[DFT (PBE)] diniobium pentoxide (space group Pmmn) (remark: doubtful: it includes the strain energy of another functional's geometry): E_f = -2.70 eV/atom; vs experiment: Nb2O5 (phase not stated): formation enthalpy = -1900 kJ/mol (298 K)
[GW (G₀W₀@PBE)] α-dilithium oxide: calculated band-gap energy = 7.38 eV; vs experiment: optical gap = 6.6 eV (optical absorption)